First-principles data

Crystal	Space group	observed	Functional	Incompressibility [GPa]
Ba₆Hf₄O₁₃	P4/mmm	-	r²SCAN	116
Sr₂TeF₂	I4/mmm	-	r²SCAN	51
CuCoPdO₄	Imma	-	r²SCAN+U	194
C54 TiSi2	Fddd	bulk modulus 148.9 GPa (single crystal, Hill average of Nakamura's measured elastic constants)	rev-vdW-DF2	143
titanium(III) phosphate	Cmcm	bulk modulus 72 GPa (single crystal, room-temperature X-ray diffraction under pressure)	PBEsol	121
TiVSi2As2	P4mm	-	r²SCAN	146
AuGeTeO₆	C2/c	-	r²SCAN	114
MgPt3Ga2	P63/mmc	-	r²SCAN	159